Q: What does r2SCAN give for Mg2Os(CN)6 (P-31m)?
A: The ion-clamped dielectric constant is 3.38.

Experiment gives SZn (F-43m) a shear modulus of 31.5 GPa (295 K, Voigt-Reuss-Hill average of measured elastic constants), a Young's modulus of 74.5 GPa (Cleartran grade), a C11 of 102 GPa (sphalerite, single crystal, 298 K), a C12 of 65.34 GPa (cubic, single crystal, 298 K, constant E), a C44 of 46.13 GPa (cubic, single crystal, 298 K, constant E) and a Poisson's ratio of 0.28 (multispectral grade).
Q: What does PET-OMAD-S (machine-learned potential) give for zinc-blende SZn?
A: The Hill-averaged shear modulus G_H is 33.28 GPa, the Young's modulus (Voigt–Reuss–Hill average) is 87.09 GPa, the single-crystal elastic constant C11 is 102.4 GPa, the single-crystal elastic constant C12 is 62.41 GPa, the single-crystal elastic constant C44 is 46.84 GPa and the ν (Hill average) is 0.308.